First-principles data

monoclinic Ge2TeSe (Pm), V(Ge) center, 1a site (0, 0, 0), most favorable growth conditions for the defect; r2SCAN+rVV10 with HSE06 band edges (remark: Its formation energy is below zero at every Fermi level, so either the crystal takes up this defect in bulk, or a competing phase that would limit it isn't listed); formation energy with Fermi level at valence band top (charge 0) -0.84 eV; formation energy with Fermi level at valence band top (charge -1) -0.84 eV; formation energy with Fermi level at valence band top (charge -2) -0.83 eV
rhenium(0001) [P6_3/mmc] on top of zinc fluoride (101) [P4_2/mnm]; r2SCAN+rVV10 (remark: this method failed a lab check: work of separation); work of separation 1.20 J/m²
tetragonal TiTaNiPt (P4mm); r2SCAN meta-GGA; quadrupole coupling size (Ta) 600 MHz; highest NQR line (Ta) 129 MHz; field gradient Vzz (Ni) -4.04 ×10²¹ V/m²; field gradient's asymmetry (Ni) 0.00; quadrupole coupling size (Ni) 15.8 MHz; highest NQR line (Ni) 7.91 MHz
MgCd3S3Te (Pmn21); DFT (PBEsol) (remark: without LO-TO splitting); top optical phonon 337 cm-1
cesium hexafluorogermanate (111) [Fm-3m] on top of zinc oxide (10-10) [P6_3mc]; r2SCAN+rVV10; work of separation 0.561 J/m²; shortest distance across 2.36 Å; interface dipole -1.86 eV
Al4SiC4 (P63mc), at 300 K; r2SCAN meta-GGA; median free path (heat carriers) 48 nm; median speed (heat carriers) 5.5 km/s; median lifetime (heat carriers) 9.8 ps
LaPdGe2 (Cmcm), (131) surface, ending in Pd over Ge; r2SCAN meta-GGA; tensile surface stress averaged over directions 1.3 N/m
orthorhombic CdSnSCl2 (Cmcm); r2SCAN+rVV10; calculated smallest direct gap 2.903 eV
orthorhombic NbTiFe (Imma); r2SCAN meta-GGA (remark: doubtful); lowest optical phonon at the zone centre (negative if imaginary) 83.40 cm⁻¹
Ag5Sn (C2), -3% biaxial strain in the (100) plane, other dimensions held; DFT (PBEsol); lowest optical phonon at the zone centre (negative if imaginary) 75.22 cm⁻¹
tetragonal Sm2CdSb4 (P-4m2); r2SCAN, with independent particles; film's extinction coefficient k at 365 nm 2.59; film's refractive index n at 365 nm 2.83
trigonal ScNiZn3Bi4 (P3); r2SCAN+rVV10; density 8.99 g/cm³; energy above competing phases 91 meV/atom; cohesive energy 2.90 eV/atom; states at Fermi level 0.36 per eV per atom
Ba3V2O7 (I4/mmm); r2SCAN meta-GGA; density of states within about 0.4 eV of the Fermi level 0.320 states/eV per atom; spin polarisation near the Fermi level 97.91 %; largest spin moment on one atom 1.040 μB
Ia-3 Gd2O3(110) on Fm-3m Na2S(110); r2SCAN+rVV10; work of separation 0.79 J/m²; shortest distance across 2.18 Å; interface dipole -0.35 eV
monoclinic Hf2TaC2 (C2/c); r2SCAN meta-GGA; bulk modulus 205 GPa
hexagonal LaPdTl (P-62m); r2SCAN meta-GGA; resistivity rise at 300 K 0.34 % per K; resistivity at 77 K 16 μΩ cm; resistivity of 8nm wire along best of three axes at 300 K 58 μΩ cm; current weighted mean free path at 300 K 3.3 nm; Drude lifetime at 300 K 6.5 fs; electronic thermal conductivity by Wiedemann Franz at 300 K 10 W/(m K)
monoclinic NiCu5Al4 (010) (Cm), 6.1 Å thick film; PET-OMat-S (machine-learned potential); surface energy 1.36 J/m2
orthorhombic Rh3Zn3Ga (Cmmm); r2SCAN meta-GGA; field gradient Vzz (Ga) 6.44 ×10²¹ V/m²; field gradient's asymmetry (Ga) 0.78; quadrupole coupling size (Ga) 26.6 MHz; highest NQR line (Ga) 14.6 MHz
rhombohedral indium fluoride (01-15) (R-3c); r2SCAN+rVV10 (remark: about 1.0 eV less on a face of like energy); surface semilocal ionisation energy 11.28 eV; surface semilocal electron affinity 6.15 eV
NaHfVSe4 (Cm); r2SCAN+rVV10; calculated band gap 0.25 eV
monoclinic octachloronaphthalene (P2_1/c); r2SCAN+rVV10; volume 17.1 Å³/atom; vs lab value: volume = 17.48 Å³/atom (100 K, diffraction)
Ga7AlN4P4 (P3m1), +2.25% shear strain between [0001] and [11-20]; r2SCAN meta-GGA; energy relative to the unstrained cell 1.397 meV/atom; shear stress 1.271 GPa
tetragonal BaLa2MnS5 (I4/mcm); r2SCAN meta-GGA; shear modulus 32 GPa; Young's modulus 81 GPa
triclinic ZnInAlTeSe3 (P1); r2SCAN and r2SCAN+rVV10; highest polar longitudinal frequency 373 cm-1